Computed values

We ran r²SCAN with spin–orbit coupling on SrAl2Ge2 (P-3m1) (remark: The undoped crystal's own electrons and holes change the coefficient by 10 μV/K or more up to 10²⁰ per cm³ at 300 K, up to 10²⁰ at 600 K and up to 10²⁰ at 900 K, and the second set's often at heavier doping and lower temperature too. Those values, of which some even have their sign reversed, hang on the overlap, and on giving electrons and holes the same relaxation time. r2SCAN can close a real gap. HSE06 gives these bands no gap) and found that its undoped Seebeck coefficient at room temperature in the density-of-states scattering model is -20 μV K⁻¹, its undoped Seebeck coefficient at 600 K in the density-of-states scattering model is -29 μV K⁻¹ and its undoped Seebeck coefficient at 900 K in the density-of-states scattering model is -41 μV K⁻¹.

When Tl3Bi3ZrSe8 (R-3m) is calculated with r²SCAN+rVV10, the average Bader volume of Tl is 30.8 Å³, the average Bader volume of Bi is 23.6 Å³, the average Bader volume of Zr is 14.0 Å³ and the average Bader volume of Se is 33.3 Å³.

We ran r2SCAN meta-GGA on tetragonal Fe2B (I4/mcm) and found that its % change in a per 1% change in cell volume is 0.31 and its percentage change in lattice constant c for a volume change of 1% is 0.38.

When Y2BaSe4 (Cmcm, no. 63) is calculated with r²SCAN+rVV10 and r²SCAN, the dimensionless Fröhlich coupling strength for electrons is 1.76, the electron polaron binding energy is 42 meV, the electron polaron effective mass is 0.68 mₑ, the hole Fröhlich coupling constant is 2.15, the h⁺ polaron binding energy is 53 meV and the m_pol (holes) is 1.5 mₑ.

We ran r2SCAN meta-GGA on Pr4B4O11F2 (C2/c) and found that its VB1–VB2 splitting is 0.00 eV.

When In0.3125Al0.6875As0.1875Sb0.8125/In0.1875Ga0.8125Sb on InAs(001) is calculated with HSE06 with spin–orbit coupling, the conduction band offset of In0.1875Ga0.8125Sb with respect to In0.3125Al0.6875As0.1875Sb0.8125 is -0.510 eV, the valence band offset of In0.3125Al0.6875As0.1875Sb0.8125 with respect to In0.1875Ga0.8125Sb is -0.389 eV, the theoretical band gap of In0.3125Al0.6875As0.1875Sb0.8125 is 1.34 eV and the theoretical band gap of In0.1875Ga0.8125Sb is 0.439 eV.

We ran r²SCAN+D3(BJ) on W2S3Te (P3m1, no. 156) (+2% uniaxial strain along [11-20]) and found that its lowest Γ-point phonon frequency excluding acoustic modes (imaginary reported as negative) is 24.21 cm⁻¹.

We ran r2SCAN meta-GGA on Tl2Pt3 (P63/mmc, no. 194) (remark: metallic, and in good metals electrons carry most of the heat) and found that its Pugh's ratio B/G is 2.63, its P-wave velocity VP is 3.40 km/s, its shear wave velocity is 1.71 km/s, its mean sound speed is 1.91 km/s, its Debye temperature (ΘD) is 211 K and its κL,min is 0.52 W m⁻¹ K⁻¹. When it is measured, the Debye temperature is 218 K (hexagonal Tl2Pt3 type, single crystal, calorimetric, low-temperature heat capacity).

When potassium chloride (110) covered by titanium(0001) is calculated with r²SCAN+rVV10 with HSE06 band edges, the Ec − EF at the interface is 1.31 eV.

When TlBaLaSc2Se2S4 (Cc) is calculated with r2SCAN meta-GGA, the shear modulus of elasticity is 25 GPa and the Young's modulus of elasticity is 64 GPa.

We ran r2SCAN meta-GGA on TcNaCsF6 (P-31c, no. 163) and found that its Tc–F nearest-neighbor distance is 1.95 Å, its Na–F nearest-neighbor distance is 2.31 Å and its Cs–F nearest-neighbor distance is 2.99 Å.

We ran TM on a neutral Nb-on-Ru antisite (8-fold site) in Nb2Ru3Al (P4/mmm) (24-atom cell) and found that its electronic density of states near the Fermi level (within about 0.4 eV) is 0.484 states/eV per atom.